Calculated properties

C4H9Cl2F3O3PTeSb (space group P21/c) by r2SCAN+D3(BJ) => V/N 13 A^3/atom
Zr2Ni2Ag (space group P4/mbm) by r2SCAN => V/N 16 A^3/atom
orthorhombic Nb₁₂RuAu₃ (space group Pmmm, No. 47) by r2SCAN => V/N 18 A^3/atom
tetragonal LaFe₄Si₄ (space group I4/m, No. 87) by r2SCAN => V/N 15 A^3/atom
hexagonal TiS (titanium monosulphide) (space group P6̄m2, No. 187) by r2SCAN => V/N 15 A^3/atom [observed: TiS (R-3m): volume 14.86 Å³/atom (diffraction)]
rhombohedral CsRbHCl (space group R3m, No. 160) by PBEsol => V/N 33 A^3/atom
tetragonal Ba₂HfZrN₄ (space group I4̄, No. 82) by MACE-MPA-0+D3(BJ) (machine-learned potential) => V/N 19 A^3/atom
Sr2U(SeH)Se4 (space group Cmc21) by r2SCAN+rVV10 => V/N 26 A^3/atom
monoclinic RbFeO₂ (rubidium ferrite) (space group P2₁, No. 4) by r2SCAN+U => V/N 19 A^3/atom [observed: RbFeO2 (Pbca): volume 16.86 Å³/atom (298 K, diffraction)]
hexagonal Sc₄InSnC₂ (space group P6̄m2, No. 187) by r2SCAN+SOC => V/N 18 A^3/atom
tetragonal Cs₂KZn₂F₇ (space group I4/mmm, No. 139) by r2SCAN => V/N 16 A^3/atom
trigonal RbKSn₂Sb₂ (space group P3m1, No. 156) by r2SCAN+rVV10 => V/N 37 A^3/atom
monoclinic Co₅Ni₃Al₁₈ (space group Cm, No. 8) by r2SCAN => V/N 14 A^3/atom
rhombohedral KPrS₂ (space group R3̄m, No. 166), -1.6% biaxial strain parallel to (0001) by SevenNet-l3i5 (machine-learned potential) => V/N 28 A^3/atom [observed: unstrained KPrS2 (R-3m): volume 27.77 Å³/atom (302 K, diffraction)]
Ni2PtNpO8 (space group Cmmm) by r2SCAN+U => V/N 11 A^3/atom
C54-titanium disilicide, under uniaxial strain of -1.2% in the [001] direction by PET-OMat-S (machine-learned potential) => V/N 14 A^3/atom [observed: unstrained TiSi2 (Fddd): volume 14.14 Å³/atom (diffraction)]
tetragonal GeS₂ (germanium disulphide) (space group P4₂/nmc, No. 137) by PET-OMat-S+D3(BJ) (machine-learned potential) => V/N 22 A^3/atom [observed: GeS2 (I-42d): volume 22.88 Å³/atom (diffraction)]
orthorhombic Mo₂B₃ (space group Cmcm, No. 63) by MACE-MPA-0 (machine-learned potential) => V/N 9 A^3/atom
rhombohedral Ti₃B₂C₂ (space group R3̄m, No. 166) by r2SCAN => V/N 9 A^3/atom
rhombohedral AgAlS₂ (silver thioaluminate) (space group R3̄m, No. 166), +1% biaxial strain parallel to (0001) by rev-vdW-DF2 => V/N 20 A^3/atom [observed: unstrained AgAlS2 (P3m1): volume 18.14 Å³/atom (diffraction)]
B2 VRu by r2SCAN => V/N 13 A^3/atom [observed: volume 13.37 Å³/atom (diffraction)]
rhombohedral Ga₂Ti₄N₃ (space group R3̄m, No. 166) by r2SCAN => V/N 12 A^3/atom
tetragonal MoNiAu₂ (space group P4mm, No. 99) by r2SCAN => V/N 15 A^3/atom
β-nickel monoaluminide, under uniaxial strain of -2% in the [110] direction by PBEsol => V/N 12 A^3/atom [observed: unstrained NiAl (Pm-3m): volume 11.96 Å³/atom (diffraction)]